Computed values

| Crystal | Space group | Method | Result | experiment |
|---|---|---|---|---|
| Li3Np3RuS8 | R-3m | DFT (r2SCAN) | spontaneous magnetization 0.37 T; spin polarisation at the Fermi level 100 % | - |
| zinc manganese chromium sulfide (ZnMnCrS4) | Imma, orthorhombic | DFT (r2SCAN) | spontaneous magnetization 0.64 T; spin polarisation at the Fermi level 100 % | - |
| Sr5La3Mn4W4O24 | P1, triclinic | r2SCAN+U | spontaneous magnetization 0.38 T | - |
| BaLa(BO3)2 | C2/c | DFT (r2SCAN) | spontaneous magnetization 0.080 T; spin polarisation at the Fermi level -100 % | - |
| Pa6CBr15 | Im-3m | r2SCAN+rVV10 | spontaneous magnetization 0.052 T | - |
| Na2V3O5(PO4)2 | Pccn, orthorhombic | r2SCAN+U | spontaneous magnetization 0.046 T | - |
| Ti6Fe7Al16 intermetallic | Fm-3m, cubic | DFT (r2SCAN) | spontaneous magnetization 0.094 T; spin polarisation at the Fermi level 4 % | - |
| Fe8Ge2B3 | Pmmn | DFT (r2SCAN) | spontaneous magnetization 1.52 T; spin polarisation at the Fermi level -39 % | - |
| Co2CrGa intermetallic | P4/mmm, tetragonal | DFT (r2SCAN) | spontaneous magnetization 0.86 T; spin polarisation at the Fermi level 62 % | Co2CrGa (Fm-3m): saturation moment per atom = 0.7525 μB |
| rubidium sodium uranium selenide (Rb3NaU2Se6) | C2/m, monoclinic | r2SCAN+rVV10 | spontaneous magnetization 0.13 T; spin polarisation at the Fermi level 100 % | - |
| post-perovskite ferric oxide | Cmcm, orthorhombic | r2SCAN+U | spontaneous magnetization 0.00 T; min(E_non-FM) − EFM -174 meV per magnetic atom | Fe2O3 (spinel, Fd-3m): saturation magnetisation = 0.524 T (cation-deficient spinel, varies with heat treatment and atmosphere) |
| Hf2MnCo3 intermetallic | P63/mmc, hexagonal | DFT (r2SCAN) | spontaneous magnetization 0.69 T; spin polarisation at the Fermi level -18 % | - |
| magnesium manganese titanium sulfide (MgMnTiS4) | Imma, orthorhombic | DFT (r2SCAN) | spontaneous magnetization 0.42 T; spin polarisation at the Fermi level 100 % | - |
| La2GaSn | P21/m | DFT (r2SCAN) | spontaneous magnetization 0.097 T; spin polarisation at the Fermi level 32 % | - |
| potassium calcium palladium oxide (K3Ca2PdO6) | C2/m, monoclinic | DFT (r2SCAN) | spontaneous magnetization 0.066 T; spin polarisation at the Fermi level -100 % | - |
| MgZn4Co6O16 | Cm | r2SCAN+U | spontaneous magnetization 0.18 T | - |
| Li4CoGeO6 | C2, monoclinic | r2SCAN+U | spontaneous magnetization 0.12 T | - |
| NiRh3 intermetallic | I4/mmm, tetragonal | DFT (r2SCAN) | spontaneous magnetization 0.39 T; spin polarisation at the Fermi level -33 % | - |
| C36 HfZn2 | P63/mmc, hexagonal | DFT (r2SCAN) | spontaneous magnetization 0.25 T; spin polarisation at the Fermi level -12 % | - |
| Ba6IrIn2 | P21/c | DFT (r2SCAN) | spontaneous magnetization 0.082 T; spin polarisation at the Fermi level -82 % | - |
| YCoZn intermetallic | Amm2, orthorhombic | DFT (r2SCAN) | spontaneous magnetization 0.020 T; spin polarisation at the Fermi level -18 % | - |
| calcium yttrium nickel oxide (CaYNiO4) | I4mm, tetragonal | r2SCAN+U | spontaneous magnetization 0.14 T; spin polarisation at the Fermi level 100 % | - |
| Tl2PaBr4Cl2 | C2/m, monoclinic | r2SCAN+rVV10 | spontaneous magnetization 0.040 T | - |
| rubidium actinium plutonium telluride (Rb3AcPu2Te6) | C2/m, monoclinic | r2SCAN+rVV10 | spontaneous magnetization 0.24 T | - |
| ScCrTaO6 | P42nm | r2SCAN+U | spontaneous magnetization 0.23 T | - |
| Ni12Ga3Al intermetallic | P4/mmm, tetragonal | DFT (r2SCAN) | spontaneous magnetization 0.25 T; spin polarisation at the Fermi level -59 % | - |
| Fe2NiPt6 | Fmmm | DFT (r2SCAN) | spontaneous magnetization 0.88 T; spin polarisation at the Fermi level -25 % | - |
| molybdenum iron gallium nitride (Mo2FeGaN) | P4/mmm, tetragonal | DFT (r2SCAN) | spontaneous magnetization 0.28 T; spin polarisation at the Fermi level 0.0 % | - |
| neptunium vanadium fluoride (NpVF6) | Fm-3m, cubic | r2SCAN+U | spontaneous magnetization 0.46 T | - |
| lithium thallium iridium oxide (LiTl2IrO6) | C2/m, monoclinic | DFT (r2SCAN) | spontaneous magnetization 0.19 T; spin polarisation at the Fermi level -11 % | - |
| Sc6MnIn2 intermetallic | P-62m, hexagonal | DFT (r2SCAN) | spontaneous magnetization 0.003 T; spin polarisation at the Fermi level 65 % | - |
| VMn5Ga2 intermetallic | I4/mmm, tetragonal | DFT (r2SCAN) | spontaneous magnetization 0.81 T; spin polarisation at the Fermi level 1 % | - |